Computed values

Task: estimate the r2SCAN+U+rVV10 result for MnTlLiCl$_{6}$ [P312].
Answer: theoretical E$_{g}$^dir 1.23 eV and bandgap calculated with spin–orbit coupling (SOC) 1.24 eV

Task: estimate the DFT (r2SCAN) result for ordered Cs$_{0.5}$Rb$_{0.5}$F [Pnma].
Answer: atomic volume 24.4 Å^3/atom

Q: What does r2SCAN+SOC give for Cd$_{2}$HgO$_{3}$ [R$\bar{3}$m] (remark: The undoped crystal's own electrons and holes change the coefficient by 10 μV/K or more up to 10¹⁹ per cm³ at 600 K and up to 10²⁰ at 900 K, and the second set's often at heavier doping and lower temperature too. Those values, of which some even have their sign reversed, hang on the gap, and on giving electrons and holes the same relaxation time. r2SCAN usually makes a gap too narrow. HSE06 gives these bands a gap of 1.35 eV)?
A: The carrier concentration n = p in the undoped material at 300 K is 3.8e+15 cm⁻³, the carrier concentration n = p in the undoped material at 600 K is 9.5e+17 cm⁻³ and the carrier concentration n = p in the undoped material at 900 K is 7.4e+18 cm⁻³.

Task: estimate the r2SCAN+rVV10 result for a (0001) slab of AgYTeS [R$\bar{3}$m] (S-terminated, with Y beneath).
Answer: surface energy 0.58 J m⁻²

Task: estimate the DFT (r2SCAN) result for Ga$_{4}$Pt$_{3}$TiY$_{2}$ [P$\bar{4}$m2].
Answer: ρ × λ (worst axis) 21.6 ×10⁻¹⁶ Ω m²

Q: What does DFT (r2SCAN) give for yttrium arsenate [P2$_{1}$/c]?
A: The average nearest-neighbor distance at the 6-coordinate Y site is 2.321 Å.

Task: estimate the PBEsol+DMFT result for Ni$_{4}$PdMn [F$\bar{4}$3m].
Answer: largest persistent d-electron local moment in the paramagnet 3.812 μB and maximum instantaneous local moment of a d shell 3.922 μB

Task: estimate the EV93 result for In$_{2}$Al$_{3}$As$_{3}$Bi$_{2}$ [Imm2].
Answer: density of states within about 0.2 eV of the Fermi energy 0.059 states/eV per atom

Task: estimate the hybrid DFT (HSE06) result for Pt$_{2}$FeMg [P4/mmm] (+1% biaxial strain in the (001) plane).
Answer: magnetization M 1.02 μB/atom

Task: estimate the DFT (r2SCAN) result for a (10$\bar{1}$) slab of ordered In$_{0.5}$Ga$_{1.5}$O$_{3}$ [Cm].
Answer: surface energy 0.75 J m⁻²

Q: What does r2SCAN+rVV10 give for monoclinic C4H3AgN2O [P21/c]?
A: The EFG V$_{zz}$ (Ag) is -18.8 ×10²¹ V/m², the asymmetry parameter of the electric field gradient at Ag is 0.38, the EFG V$_{zz}$ (O) is -13.3 ×10²¹ V/m², the asymmetry parameter of the electric field gradient at O is 0.53, the size of the O NMR quadrupolar coupling C$_{Q}$ is 8.26 MHz and the highest O NQR frequency is 2.36 MHz.

Q: What does r2SCAN+U give for cobalt orthovanadate [Cmc2$_{1}$]?
A: The bandgap pressure coefficient α$_{P}$ is -28.2 meV/GPa, the theoretical slope of E$_{g}$ versus the natural logarithm of volume is 3.70 eV, the theoretical volume deformation potential of the minimum direct band gap is 2.99 eV, the slope of ln(magnetic moment) vs. ln(volume) is -0.01 and the K is 131 GPa.
Experiment gives Co3V2O8 (Cmce) a bulk modulus of 122 GPa (powder, high-pressure X-ray diffraction to 9.3 GPa).